DFT results

r2SCAN+U gives Li2AgUO4 in I4/mmm an atomic volume of 12.1 Å3/atom.
DFT (r2SCAN) gives Cl4 Hg1 Na2 in Pbam a mass per unit volume of 3.83 g/cm^3, a decomposition energy ΔE_d (compound minus competing phases) of 18 meV per atom and a cohesive energy (E_coh) of 2.64 eV atom⁻¹.
HSE06@PBE gives GeSi2 in P-3m1 (+2% biaxial strain in the (0001) plane) a calculated energy gap of 0.97 eV.
DFT (r2SCAN) predicts that RbCo2As2 in I4/mmm has a bandwidth of hyperbolic dispersion of 0.05 eV, a CIELAB chroma C*_ab of 12, a color coordinate L* of 68, a CIELAB a* of 12, a CIELAB b* of 2 and a plasma energy (minimum over polarisation directions) of 1.37 eV.
DFT-PBEsol gives Al2 Ga1 In1 N4 in P-42m an elastic modulus C13 of 143.9 GPa, an elastic modulus C33 of 244.1 GPa, an elastic modulus C44 of 132.9 GPa, a Poisson's ratio from the Hill-averaged bulk and shear moduli of 0.280, a hardness (Vickers, empirical estimate) of 14.01 GPa and a longitudinal acoustic velocity (polycrystalline average) of 7.657 km s⁻¹.
PET-OMat-S (machine-learned potential) predicts that N4 Nb1 Ti1 Zr2 in P4/mmm (remark: without LO-TO splitting) has a highest optical phonon frequency at Γ of 508 cm^-1.
DFT-PBEsol gives Cl2 Pb1 in Fm-3m an atomic volume of 27.6 Å3/atom. When Cl2 Pb1 (Pnma) is measured, the volume is 25.91 Å³/atom (diffraction).
r2SCAN, with a core hole gives NiRhIr in Imm2 (element: Ni) a mean E_B(Ni 2p3/2) with the core hole included of 852.19 eV and a site-to-site spread in Ni 2p3/2 binding energy (max − min) of 0.00 eV.
DFT (r2SCAN) gives RuPSe in P21/c a mass per unit volume of 7.12 g/cm^3 and a cohesive energy (E_coh) of 4.61 eV atom⁻¹. When it is measured, the density is 7.14 g/cm³ (arsenopyrite type, 298 K, X-ray density).
PET-OMAD-S (machine-learned potential) gives Ga1 Li2 Rh1 in F-43m a longitudinal acoustic velocity (polycrystalline average) of 4.811 km s⁻¹, a polycrystalline shear wave velocity of 2.486 km s⁻¹ and a θ_D^el of 353.2 K.
DFT (r2SCAN) predicts that O6 Sr3 W1 in Fm-3m has a formation energy per atom of -2.85 eV atom⁻¹.
vdW-DF-cx predicts that Ba1 Ca1 O6 Ti2 in Fm-3m ((111)-plane biaxial strain: -0.75%) has a calculated E_g^dir of 1.811 eV.
DFT-PBE predicts that CuPt-ordered Ga0.5Al0.5As in R3m (remark: doubtful) has an ε_s of 14.5.
DFT (r2SCAN) predicts that B5 Ru4 in P6_3/mmc has a magnetic moment of 0.00 μ_B/atom.
DFT (r2SCAN) gives Hf1 N2 W1 in P-6m2 an elastic modulus C33 of 633.0 GPa, an elastic modulus C44 of 193.9 GPa, a Poisson's ratio from the Hill-averaged bulk and shear moduli of 0.228, a longitudinal acoustic velocity (polycrystalline average) of 6.328 km s⁻¹, a polycrystalline shear wave velocity of 3.755 km s⁻¹ and a θ_D^el of 557.4 K.
r2SCAN+rVV10 predicts that LiHo(CN2)2 in Pbcn has a formation energy per atom of -0.91 eV atom⁻¹.